First-principles data

Experiment gives CrCl3 (R-3) an ordered moment of 2.86 μB (for Cr, at 5.5 K, by neutron diffraction, on a single crystal).
Q: What does r²SCAN+D4 give for CrCl3 in C2/m?
A: The μ_spin(Cr) is 2.70 Bohr magnetons.